Calculated properties

According to GGA-PBEsol, L12 scandium trialuminide (ScAl3) (under 15 GPa pressure) has a lowest optical phonon at the zone centre (negative if imaginary) of 294.1 cm⁻¹, a mean linear thermal expansion coefficient at 300 K of 7.198 10⁻⁶/K, a mean Grüneisen parameter at 300 K of 1.351, a heat capacity at constant pressure at 300 K of 85.72 J/(mol K) and an entropy at 298.15 K of 77.52 J/(mol K). As measured, ScAl3 (Pm-3m) at ambient pressure has a linear thermal expansion coefficient of 16 10⁻⁶/K (polycrystal, 298 to 1173 K, push-rod dilatometry).
According to GGA-PBE, zinc-blende aluminum phosphide (AlP) has a mean linear thermal expansion coefficient at 300 K of 3.588 10⁻⁶/K, a mean Grüneisen parameter at 300 K of 0.541, a heat capacity at constant pressure at 300 K of 41.54 J/(mol K) and an entropy at 298.15 K of 42.28 J/(mol K). As measured, it has a linear thermal expansion coefficient of 4.5 10⁻⁶/K (300 K), a heat capacity of 42.2 J/(mol K) (zincblende) and a standard entropy of 11.3 cal/(mol K) (298 K).